DFT results

Experimentally, Ba3SnO (Pm-3m) at ambient pressure has a volume of 32.34 Å³/atom (diffraction). With GGA-PBEsol, we obtain for antiperovskite Ba3SnO in Pm-3m, cubic (pressurized to 2 GPa) a mean atomic volume of 30.0 Å³ per atom.

Calculations on Ca3AsIBr2 in P4/mmm with r²SCAN yield a mean atomic volume of 31.3 Å³ per atom.

Calculations on YSc2InN4 in P4mm, tetragonal (+1.5% biaxial strain parallel to (001)) with PET-OMAD-S+D3(BJ) (machine-learned potential) yield a mean atomic volume of 12.3 Å³ per atom.

With vdW-DF3-opt2, we obtain for Nb2W3C2N3 in P3m1 a mean atomic volume of 10.6 Å³ per atom.

With EAM (force field), we obtain for MoPd in Pmma, orthorhombic (+3% biaxial strain parallel to (100)) a mean atomic volume of 17.0 Å³ per atom.

With r²SCAN, we obtain for Sr2Rh3 in Cmce, orthorhombic a mean atomic volume of 22.4 Å³ per atom.

With r²SCAN, we obtain for CuZn2Ga8 in P4/mmm, tetragonal a mean atomic volume of 16.7 Å³ per atom.

Calculations on K2NaZnF6 in I4/m, tetragonal with r²SCAN (remark: doubtful) yield a mean atomic volume of 14.1 Å³ per atom.

Experiment gives SrTi2O5 (Cmm2) a volume of 24.65 Å³/atom (diffraction). With HSE, we obtain for SrTi2O5 in Pmmn, orthorhombic a mean atomic volume of 13.9 Å³ per atom.

With r²SCAN, we obtain for Zr15PoO32 in P1, triclinic a mean atomic volume of 12.0 Å³ per atom.

Calculations on Ni3Zn2Al in P4/mmm, tetragonal with r²SCAN yield a mean atomic volume of 11.6 Å³ per atom.

With GGA-PBEsol, we obtain for Hf2SnO in Fdd2, orthorhombic (pressurized to 8 GPa) a mean atomic volume of 16.9 Å³ per atom.

With WC, we obtain for NaSe2F2 in C2/m a mean atomic volume of 17.9 Å³ per atom.

With r²SCAN+rVV10, we obtain for YAlSe3 in Pm, monoclinic a mean atomic volume of 27.5 Å³ per atom.

With GGA-PBEsol, we obtain for PbGe3C2 in P3m1, trigonal a mean atomic volume of 17.7 Å³ per atom.

With r²SCAN, we obtain for a random substitutional alloy of WNiB in I4/mcm, tetragonal a mean atomic volume of 10.6 Å³ per atom.

Calculations on VNi2Si2 in I4/mmm, tetragonal with HSEsol yield a mean atomic volume of 11.9 Å³ per atom.

Calculations on UCo2Ni2Sn in Imm2, orthorhombic (+3.6% biaxial strain parallel to (100)) with PET-OMat-S (machine-learned potential) yield a mean atomic volume of 14.8 Å³ per atom.

With r²SCAN, we obtain for Cu4Hg2Ge2Te3S5 in Pm a mean atomic volume of 23.1 Å³ per atom.

With r²SCAN, we obtain for ZrTiSe3 in C2/m, monoclinic a mean atomic volume of 22.3 Å³ per atom.

With r²SCAN, we obtain for Nb4VB6 in Cmmm a mean atomic volume of 10.5 Å³ per atom.

With r²SCAN+rVV10, we obtain for BaLa2Te3 in P-3m1, trigonal a mean atomic volume of 36.4 Å³ per atom.

In experiments on K2Mn(SO4)2·2H2O (P-1), the volume is 11.94 Å³/atom (diffraction). With r²SCAN, we obtain for K2Mn(SO4)2·2H2O in P-1, triclinic a mean atomic volume of 11.8 Å³ per atom.

With r²SCAN, we obtain for ZnAl2GeN4 in I-42m, tetragonal a mean atomic volume of 10.8 Å³ per atom.